Task: estimate the r2SCAN result for HfCr3N2 in P4mm (remark: doubtful).
Answer: S-wave velocity of the polycrystalline material 4.092 km s⁻¹ and Debye temperature (elastic) 590.7 K

Q: What does r2SCAN+rVV10 give for triclinic C₂₀H₁₁N₃ in P-1?
A: The hull distance is 233 meV atom⁻¹, the cohesive energy E_c is 5.63 eV atom⁻¹ and the mass density is 1.48 g cm⁻³.

Task: estimate the r2SCAN result for orthorhombic zirconium monogermanide in Cmcm (ε_biax = -3% in the (001) plane).
Answer: calculated band-gap energy 0.00 eV
As measured, unstrained ZrGe (Pnma) has a band gap of 0 eV (metallic, no gap).

Q: What does r2SCAN give for monoclinic AcBeBrF₄ in C2/m?
A: The average Bader charge of Be is 1.79 e, the average Bader charge of Ac is 2.45 e, the average Bader charge of Br is -0.73 e and the average Bader charge of F is -0.88 e.

Task: estimate the r2SCAN+rVV10 result for monoclinic Tl₂PbGeS₄ in P2₁/c.
Answer: E(VB) − E(VB−1) 0.00 eV

Task: estimate the r2SCAN+U result for monoclinic La₂CoSnO₆ in C2/m.
Answer: m_h* (9° from a) 2.2 m0, b-axis hole mass m_h,b 2.5 m0 and hole effective mass at 9° from the normal to the ab plane 3.0 m0

Task: estimate the SOGGA11 result for beta-MoSi2 in P6222 (+3% uniaxial strain along [0001]).
Answer: volume 13.8 Å^3/atom
Experimentally, unstrained MoSi2 (I4/mmm) has a volume of 13.42 Å³/atom (diffraction).

Q: What does r2SCAN give for monoclinic Ba₈IrPt₂Ag in P2/m (remark: metallic, and in good metals electrons carry most of the heat)?
A: The bulk/shear modulus ratio is 2.28, the longitudinal acoustic velocity is 2.51 km s⁻¹, the S-wave velocity V_S is 1.32 km s⁻¹, the average sound velocity is 1.47 km s⁻¹, the Debye characteristic temperature is 124 K and the minimum lattice thermal conductivity is 0.23 W/mK.

Q: What does r2SCAN give for the (0001) corundum-type Mg₄Ta₂O₉ surface in P-3c1 (terminated by Mg over 3 O, from the bulk band edges)?
A: The surface electron affinity χ is 0.86 eV.

Q: What does r2SCAN give for cubic ordered Mg₀.₁₂₅Zn₀.₈₇₅Se in F-43m?
A: The largest longitudinal piezoelectric stress constant is 0.04 C/m2, the longitudinal d_max is 0.5 pC/N, the maximum shear piezoelectric response d_shear is 0.8 pC/N, the hydrostatic charge coefficient d_h (absolute value) is 0.0 pC/N, the maximum longitudinal piezoelectric voltage coefficient is 5.9 mV m/N and the max. thickness-mode k² is 0.0 %.

Task: estimate the HSE06 + SOC result for electrons in CdCN3H6Br3 in C2/c.
Answer: Seebeck coefficient (1e+18 cm⁻³ doping, 600 K) -484 μV K⁻¹, Seebeck coefficient (1e+19 cm⁻³ doping, 600 K) -289 μV K⁻¹ and Seebeck coefficient (1e+20 cm⁻³ doping, 600 K) -118 μV K⁻¹

Task: estimate the r2SCAN result for trigonal GaAl₅O₉ in P-3 (partner: Ni(111)).
Answer: work of adhesion W_ad on Ni(111) (r2SCAN) 1.26 J/m2

Task: estimate the r2SCAN shifted to the HSE06 gap result for tetragonal Li₂PrNpO₂Se₂ in P4mm.
Answer: zero-frequency electronic refractive index 2.29, electronic dielectric constant 5.23, refractive index n (λ = 589 nm) 2.44, long-wavelength birefringence 0.040, birefringence at 589 nm 0.007 and lowest photon energy with direct absorption coefficient α_dir ≥ 1 μm⁻¹ 2.41 eV

Q: What does r2SCAN+U give for orthorhombic ZrV₂O₅ in Cmcm (remark: the magnetic order is undecided)?
A: The maximum on-site magnetic moment is 1.53 Bohr magnetons, the magnetisation μ_0M is 0.47 T and the energy of the lowest non-ferromagnetic order relative to the ferromagnetic state is 0.0 meV per magnetic atom.

Q: What does r2SCAN give for tetragonal bilayer strontium ruthenate in I4/mmm?
A: The shear modulus G is 80.6 GPa, the elastic modulus (E) is 206 GPa, the Poisson's ratio is 0.28, the mass density is 6.08 g cm⁻³, the bulk modulus is 156 GPa and the A_U is 0.32.

Q: What does r2SCAN+rVV10 give for orthorhombic cesium tetrathiotungstate in Pnma?
A: The electric field gradient V_zz at W is -1.31 ×10²¹ V/m² and the asymmetry parameter of the electric field gradient at W is 0.87.

Q: What does r2SCAN + SOC give for orthorhombic CsBaVS₄ in Pnma?
A: The r2SCAN-calculated gap including spin-orbit effects is 1.71 eV.

Task: estimate the HSE06 result for orthorhombic Ce₂OSBr₂ in Pmc2₁.
Answer: calculated direct band gap 2.62 eV

Q: What does HSE06 give for Sr8ON4 in F-43m?
A: The calculated band-gap energy is 0.85 eV.

Task: estimate the r2SCAN+SOC result for the (110) tetragonal Ba₄MgIn surface in P4/mmm (6.0 Å thick film) (remark: doubtful: it includes the strain energy of another functional's geometry).
Answer: surface energy γ 0.38 J/m2

Task: estimate the HSE06 result for Ag2SiO3 in P212121 (+1.5% biaxial strain in the (001) plane).
Answer: calculated band-gap energy 2.09 eV

Q: What does r2SCAN + SOC give for p-type conduction in orthorhombic ordered Ba₁.₅Sr₀.₅Sn in Ibam (remark: The undoped crystal's own electrons and holes change the coefficient by 10 μV/K or more up to 10¹⁸ per cm³ at 300 K, up to 10¹⁹ at 600 K and up to 10²⁰ at 900 K, and the second set's often at heavier doping and lower temperature too. Those values hang on the gap, and on giving electrons and holes the same relaxation time. r2SCAN usually makes a gap too narrow)?
A: The Seebeck coefficient (1e+18 cm⁻³ doping, 300 K) is 277 μV K⁻¹, the Seebeck coefficient (1e+19 cm⁻³ doping, 300 K) is 165 μV K⁻¹, the Seebeck coefficient (1e+20 cm⁻³ doping, 300 K) is 78 μV K⁻¹ and the Seebeck coefficient (1e+21 cm⁻³ doping, 300 K) is 27 μV K⁻¹.

Q: What does GW (G0W0@HSE06) give for tetragonal Bi₃S₃O₂ in I4/mmm (3 GPa)?
A: The calculated min. direct gap is 0.822 eV.

Q: What does r2SCAN give for orthorhombic SrB₄S₇ in Pmn2₁?
A: The C11 is 126 GPa, the C12 is 40.9 GPa, the C13 is 32.2 GPa, the C22 is 157 GPa, the C23 is 21.5 GPa and the C33 is 167 GPa.